Calculated properties

Within r2SCAN+D4, LiB26N26 (space group P-3) (remark: the magnetic order is undecided) is found to have a magnetic moment of 0.02 μB per atom.
Within r2SCAN+U, TaWO5 (space group C2/c) is found to have a magnetic moment of 0.00 μB per atom.
antiperovskite Co3CuN was studied in DFT-r2SCAN, where its magnetic moment equals 0.99 μB per atom.
Within DFT-r2SCAN, TiPt2 (space group I4/mmm) is found to have a magnetic moment of 0.00 μB per atom.
C15 NbCr2 (space group Fd-3m) was studied in r2SCAN+D4, where its magnetic moment equals 0.00 μB per atom.
Within DFT-r2SCAN, copper titanate (space group P-1) is found to have a magnetic moment of 0.00 μB per atom.
TlTaWO6 (space group Ima2) was studied in r2SCAN+rVV10, where its magnetic moment equals 0.00 μB per atom.
rhodochrosite (MnCO3) (space group R-3c) was studied in PBE0 (remark: in its own antiferromagnetic order), where its magnetic moment equals 0.00 μB per atom.
FeCo3Pd3 (space group Imm2) (pressure: 12 GPa) was studied in v2-sregTM, where its magnetic moment equals 1.29 μB per atom.
Within r2SCAN+rVV10, PaZrI4 (space group Cm) is found to have a magnetic moment of 0.00 μB per atom.
Gd2Hf2O7 (space group Fd-3m) was studied in DFT-r2SCAN, where its magnetic moment equals 0.00 μB per atom.
cubic strontium ferrate(IV) (+1.5% axial strain in the [001] direction) was studied in DFT-PBEsol, where its magnetic moment equals 0.69 μB per atom. Experimentally, unstrained SrFeO3 (Pm-3m) has a saturation moment per atom of 0.7 μB (in a saturating field, 4 K, pulsed-field magnetization along [111]).
CeLu2In3 (space group P4/mmm) was studied in PBEsol+U+SOC, where its magnetic moment equals 0.17 μB per atom.
Ba4Pd2SnO8 (space group Immm) was studied in DFT-HSE06, where its magnetic moment equals 0.00 μB per atom.
Within PBEsol+SOC, U2TlSe6 (space group Immm) (+2.4% (001) biaxial strain) is found to have a magnetic moment of 0.30 μB per atom.
Within r2SCAN+U, neptunium tribromide (space group P6_3/m) is found to have a magnetic moment of 1.00 μB per atom.